PET-OMAD-S (machine-learned potential) predicts that the rubidium lithium tungsten oxide RbLiWO4 in I-4 (-2.4% [001] uniaxial strain) has a lowest zone-centre optic mode frequency (negative when imaginary) of 74.88 cm⁻¹. r2SCAN+rVV10, from the Fermi surface gives the iridium silicide IrSi2 in Fm-3m an average Drude plasma frequency of 6.57 eV. r2SCAN+rVV10 gives the platinum aluminum oxide Pt3AlO8 in R-3m a Drude plasma energy ħΩ_p of 0.69 eV, a Fermi-surface rms average of vF of 0.92 ×10⁵ m/s, a ρλ of 106 ×10⁻¹⁶ Ω m², a lowest plasma frequency ωp of 0.40 eV, a maximum plasma energy ħω_p of 0.80 eV and a resistivity × MFP along the best axis of 83.9 ×10⁻¹⁶ Ω m². r2SCAN+U predicts that the nickel gallium oxide NiGa2O4 in Imma has a ρ of 6.16 g cm⁻³. r2SCAN gives the Ca-Zn-Al compound Ca6ZnAl in I4/mmm a real part of the dielectric function at 633 nm of -9.2 and an imaginary part of the dielectric function at 633 nm of 5.3. PBEsol+U gives perovskite O3TiY (remark: without LO-TO splitting) an ω_max(Γ) of 658 cm⁻¹. In the lab, it shows a highest zone-centre phonon of 650 cm⁻¹ (single crystal, 80 K, polarized Raman scattering). PBEsol predicts that CoO2Pt delafossite ((0001) plane strained biaxially by -1.2%) has a lowest zone-centre optic mode frequency (negative when imaginary) of 161.7 cm⁻¹. G0W0 from r2SCAN, with spin-orbit coupling where it matters, at 300 K gives cubic perovskite BaO3Zr an n-type DOS effective mass md* at the G₀W₀ level of 0.99 m₀.